| Formula | Space group | Case | Method | Remark | Result | measured |
|---|---|---|---|---|---|---|
| CuPO3F | P-1 | - | r²SCAN | - | compression modulus 35 GPa | - |
| V16Cr4AsTe15 | Pm, no. 6 | - | r²SCAN | - | net spin moment 0.0 Bohr magnetons per atom | - |
| TeSe2 | R-3m, no. 166 | - | r2SCAN+rVV10 | - | dν/dP of the highest-wavenumber mode 4.5 cm-1/GPa; mode gamma of the highest-energy phonon 0.42; lowest mode gamma of vibrations at 50 cm-1 or higher 0.1; elastic bulk modulus 21 GPa | - |
| NaGe10MoTe8Se4 | P3m1, no. 156 | - | r2SCAN+rVV10 | with spin-orbit coupling | E_hull (compound itself excluded from the hull) 117 meV per atom | - |
| perovskite potassium zinc trifluoride | Pm-3m, no. 221 | - | optB88-vdW | - | mean atomic volume 14 Å³ per atom | volume = 13.29 Å³/atom (diffraction) |
| Ca3AuO | Pm-3m | - | r²SCAN | metallic, and in good metals electrons carry most of the heat | ratio of bulk to shear moduli (K/G) 1.87; P-wave velocity VP 4.52 km s⁻¹; transverse wave speed cT 2.52 km s⁻¹; Debye-averaged speed of sound 2.81 km s⁻¹; ΘD 302 K; theoretical minimum κL 0.69 W/(m K) | - |
| PdAu3Zn2 | C2/m | - | r²SCAN | - | electronic density of states at the Fermi level N(EF) 0.28 per eV per atom | - |
| barium strontium telluride BaSr2Te3 | P-3m1, no. 164 | valence-band holes | r2SCAN + SOC | - | Seebeck coefficient at 300 K and a carrier concentration of 1e+18 cm⁻³ 467 uV/K; Seebeck coefficient at 300 K and a carrier concentration of 1e+19 cm⁻³ 274 uV/K; Seebeck coefficient at 300 K and a carrier concentration of 1e+20 cm⁻³ 109 uV/K | - |
| SrGeTeO6 | P312, no. 149 | missing Ge atom (V_Ge), defect formation energy minimized over growth conditions | r2SCAN with HSE06 band edges | - | formation energy (charge -4, Fermi level at VBM) 20.67 eV | - |
| La2CuAl7 | P-4m2 | - | r²SCAN | - | hyperbolic window width 0.00 eV; mean imaginary part of the interband dielectric function from 800 to 2500 nm 47 | - |
| PuPd2 | Fd-3m | - | r²SCAN | - | net spin moment 1.8 Bohr magnetons per atom | - |
| MgFeInO4 | Imma | - | r2SCAN+U | - | effective electron mass in the a direction 10 m₀; b-axis electron effective mass 12 m₀ | - |
| magnesium beryllium arsenide MgBe2As2 | P-3m1, no. 164 | - | r²SCAN | - | compression modulus 82 GPa | - |
| Mg-In-Ga compound MgIn2Ga | R-3m, no. 166 | - | r²SCAN | - | crystallographic density Dx 5.30 g/cm³; E_hull (compound itself excluded from the hull) 60 meV per atom; cohesive energy per atom 2.39 eV atom⁻¹; DOS at the Fermi level 0.31 per eV per atom | - |
| scandium copper arsenide ScCu2As2 | P-3m1, no. 164 | - | r²SCAN | - | mean imaginary part of the interband dielectric function from 800 to 2500 nm 9.2 | - |
| Pt-Au-Zn compound PtAuZn6 | C2/m, no. 12 | - | r²SCAN | - | ε2 at 0.5 eV excluding the intraband (Drude) term 42; ε2 at 0.75 eV excluding the intraband (Drude) term 46; ε2 at 1 eV excluding the intraband (Drude) term 40; ε2 at 1.25 eV excluding the intraband (Drude) term 40; ε2 at 1.5 eV excluding the intraband (Drude) term 35; ε2 at 2 eV excluding the intraband (Drude) term 19 | - |